First-principles data

| compound | symmetry | case | theory | result | expt. |
|---|---|---|---|---|---|
| hexagonal PdGe | P6₃/mmc | - | r2SCAN | free-carrier plasma energy without interband screening 7.15 eV; unscreened plasma energy (minimum over polarisation directions) 6.74 eV; lowest plasmon energy ħω_pl 16.66 eV; LSPR quality factor −ε′/ε″ (λ = 633 nm) 0.65; total solar absorptance of an opaque surface 31 % | - |
| AlO(OH) | Pca21 | - | the RPA on the volume (on r2SCAN's orbitals) | V_RPA 7.19 Å³/atom | AlO(OH) (Pnma): volume = 7.37 Å³/atom (diffraction) |
| tetragonal CaLa₂MgCo | P4/mmm | - | r2SCAN | volume-normalised absorption cross-section of a small spherical particle in water over 400–700 nm 23 μm²/μm³; volume-normalised absorption cross-section of a small spherical particle in water over 700–1350 nm 6.0 μm²/μm³ | - |
| tetragonal Ba₂SrMoO₆ | I4/m | electron transport | HSE06+SOC | maximum power factor per unit relaxation time (PF/τ) at 300 K 11 ×10¹⁰ W/(m K² s); maximum power factor per unit relaxation time (PF/τ) at 600 K 32 ×10¹⁰ W/(m K² s); maximum power factor per unit relaxation time (PF/τ) at 900 K 47 ×10¹⁰ W/(m K² s) | - |
| monoclinic ZrW₂S₅Se | Cm | under 6 GPa pressure | rVV10 | lowest optical phonon frequency at Γ (imaginary shown as negative) 46.43 cm^-1 | - |
| monoclinic AgZnInTe₃ | Cm | (0 1 0) facet, terminated by AgZnInTe₃ over AgZnInTe₃, from the bulk band edges | HSE06 | surface ionisation energy 5.2 eV | - |
| tetragonal Y₂Ru₃IrGe₄ | P4̄m2 | - | r2SCAN | single-crystal elastic constant C11 250 GPa; single-crystal elastic constant C12 112 GPa; single-crystal elastic constant C13 99.9 GPa; single-crystal elastic constant C33 237 GPa; single-crystal elastic constant C44 66.1 GPa; single-crystal elastic constant C66 100 GPa | - |
| monoclinic PdTeSe | P2₁/m | - | r2SCAN | EFG V_zz (Te) 17.7 ×10²¹ V/m²; electric field gradient asymmetry η at the tellurium nucleus 0.26; EFG V_zz (Se) 10.1 ×10²¹ V/m²; electric field gradient asymmetry η at the selenium nucleus 0.41 | - |